Simulation summary

| Crystal | Space group | System | experiment | Functional | Remark | Result |
|---|---|---|---|---|---|---|
| CdInSbTe | R3m | - | - | HISS+SOC | - | calculated width of the largest electronic gap close to E<sub>F</sub> 0.837 eV; calculated electronic gap between occupied and empty levels 0.837 eV |
| CdGa<sub>2</sub>Se<sub>2</sub>Te<sub>2</sub> | #1 | - | - | r²SCANh | - | calculated width of the largest electronic gap close to E<sub>F</sub> 2.194 eV; calculated electronic gap between occupied and empty levels 2.194 eV |
| In3Ga2P4As | Cm | Pb substituting for Ga (site 2 of 2), 1 in 6 | - | DFT (r2SCAN) | - | calculated width of the largest electronic gap close to E<sub>F</sub> 0.617 eV; calculated electronic gap between occupied and empty levels 0.000 eV |
| α-As<sub>2</sub>Te<sub>3</sub> | - | Ag<sub>As</sub> defect (6-fold site), 1 of 12 replaced | undoped As2Te3 (C2/m): band gap = 1.0 eV (298 K) | HSE06+D3(BJ) | - | calculated width of the largest electronic gap close to E<sub>F</sub> 0.491 eV; calculated electronic gap between occupied and empty levels 0.000 eV |
| Pb<sub>8</sub>S<sub>6</sub>SeTe | #10 | Sn<sub>Pb</sub> defect (site 3 of 4), 1 of 16 replaced | - | r²SCAN+rVV10 | - | calculated width of the largest electronic gap close to E<sub>F</sub> 0.231 eV; calculated electronic gap between occupied and empty levels 0.231 eV |
| Ga<sub>2</sub>AlNP<sub>2</sub> | #8 | - | - | hybrid DFT (HSE06) | - | calculated width of the largest electronic gap close to E<sub>F</sub> 0.684 eV; calculated electronic gap between occupied and empty levels 0.684 eV |
| Rb<sub>2</sub>NaInF<sub>6</sub> | #225 | Mn<sub>Na</sub> defect, 1 of 4 replaced | - | hybrid DFT (HSE06) | doubtful: the moment doesn't fit the electron count, so bands are partly filled on this k-mesh | calculated width of the largest electronic gap close to E<sub>F</sub> 4.584 eV; calculated electronic gap between occupied and empty levels 0.000 eV; M<sub>tot</sub> per cell 5 μ_B; maximum atom-resolved spin moment 4.517 μ_B |
| massicot (PbO) | - | Ta<sub>Pb</sub> defect, 1 of 16 replaced | undoped PbO (Pbcm): band gap = 2.7 eV (at an unstated temperature) | DFT (PBEsol) | - | calculated width of the largest electronic gap close to E<sub>F</sub> 0.834 eV; calculated electronic gap between occupied and empty levels 0.000 eV |
| Al<sub>6</sub>P<sub>2</sub>As<sub>3</sub>Sb | #6 | - | - | hybrid DFT (HSE06) | - | calculated width of the largest electronic gap close to E<sub>F</sub> 1.299 eV; calculated electronic gap between occupied and empty levels 1.299 eV |
| monoclinic Ag<sub>2</sub>CO<sub>3</sub> | - | In<sub>Ag</sub> defect, 1 of 12 replaced | undoped Ag2CO3 (monoclinic, P21/m): band gap = 2.5 eV | hybrid DFT (HSE06) | - | calculated width of the largest electronic gap close to E<sub>F</sub> 1.968 eV; calculated electronic gap between occupied and empty levels 1.968 eV |
| MgV<sub>2</sub>O<sub>6</sub> | #12 | H<sub>O</sub> defect (2-fold site), 1 of 36 replaced | - | hybrid DFT (HSE06) | doubtful: this method may have relaxed the cell to another structure than the given one | calculated width of the largest electronic gap close to E<sub>F</sub> 2.502 eV; calculated electronic gap between occupied and empty levels 2.502 eV |
| delafossite YCuO<sub>2</sub> | #166 | Li<sub>Cu</sub> defect, 1 of 13 replaced | undoped YCuO2 (phase not stated): optical gap = 3.5 eV | hybrid DFT (HSE06) | - | calculated width of the largest electronic gap close to E<sub>F</sub> 4.188 eV; calculated electronic gap between occupied and empty levels 4.188 eV |
| In<sub>3</sub>P<sub>2</sub>As | #186 | neutral Vac<sub>P</sub> defect (site 1 of 2), 36 atoms/cell | - | hybrid DFT (HSE06) | doubtful: the moment doesn't fit the electron count, so bands are partly filled on this k-mesh | calculated width of the largest electronic gap close to E<sub>F</sub> 0.527 eV; calculated electronic gap between occupied and empty levels 0.000 eV; M<sub>tot</sub> per cell 0.500 μ_B; maximum atom-resolved spin moment 0.059 μ_B |
| monoclinic HfO2 | P21/c | Mg substituting for Hf, 1 in 8 | undoped HfO2 (monoclinic, P21/c): band gap = 5.7 eV | hybrid DFT (HSE06) | - | calculated width of the largest electronic gap close to E<sub>F</sub> 3.705 eV; calculated electronic gap between occupied and empty levels 1.781 eV; M<sub>tot</sub> per cell 2 μ_B; maximum atom-resolved spin moment 0.803 μ_B |
| In<sub>2</sub>TiO<sub>5</sub> | #63 | - | - | HSEsol | - | calculated width of the largest electronic gap close to E<sub>F</sub> 4.106 eV; calculated electronic gap between occupied and empty levels 4.106 eV |
| tetragonal perovskite KNbO<sub>3</sub> | - | Ca<sub>K</sub> defect, 1 of 8 replaced | - | v2-sregTM | - | calculated width of the largest electronic gap close to E<sub>F</sub> 1.848 eV; calculated electronic gap between occupied and empty levels 0.000 eV |
| MgZnO2 | P-421m | - | Mg0.5Zn0.5O (alloy): band gap = 4.5 eV (film, metastable solid solution) | B3LYP | - | calculated width of the largest electronic gap close to E<sub>F</sub> 3.999 eV; calculated electronic gap between occupied and empty levels 3.999 eV |
| CoS<sub>2</sub>Cl<sub>2</sub> | #12 | Se<sub>S</sub> defect (3-fold site), 1 of 12 replaced | - | DD-RSH-CAM | - | calculated width of the largest electronic gap close to E<sub>F</sub> 2.002 eV; calculated electronic gap between occupied and empty levels 2.002 eV |
| Zn<sub>2</sub>Ge<sub>2</sub>PAs<sub>3</sub> | #5 | In<sub>Ge</sub> defect, 1 of 8 replaced | - | DFT (PBEsol) | - | calculated width of the largest electronic gap close to E<sub>F</sub> 0.329 eV; calculated electronic gap between occupied and empty levels 0.000 eV |
| SnSi<sub>3</sub> | #1 | - | - | hybrid DFT (HSE06) | - | calculated width of the largest electronic gap close to E<sub>F</sub> 0.836 eV; calculated electronic gap between occupied and empty levels 0.836 eV |
| TeP<sub>2</sub>O<sub>6</sub>F<sub>2</sub> | #147 | - | - | HSE06+D3(BJ) | - | calculated width of the largest electronic gap close to E<sub>F</sub> 5.095 eV; calculated electronic gap between occupied and empty levels 5.095 eV |
| rock-salt InN | Fm-3m | - | InN (wurtzite, P63mc): band gap = 0.7 eV (298 K, approximate) | GW (G0W0 from r²SCAN) | - | calculated width of the largest electronic gap close to E<sub>F</sub> 0.551 eV; calculated electronic gap between occupied and empty levels 0.551 eV |
| BiTeO4 | Cc | neutral O vacancy (site 8 of 8), 24-atom cell | - | HISS+SOC | - | calculated width of the largest electronic gap close to E<sub>F</sub> 3.202 eV; calculated electronic gap between occupied and empty levels 3.202 eV |
| B6PAs3Sb2 | P3m1 | - | - | hybrid DFT (HSE06) | - | calculated width of the largest electronic gap close to E<sub>F</sub> 1.047 eV; calculated electronic gap between occupied and empty levels 1.047 eV |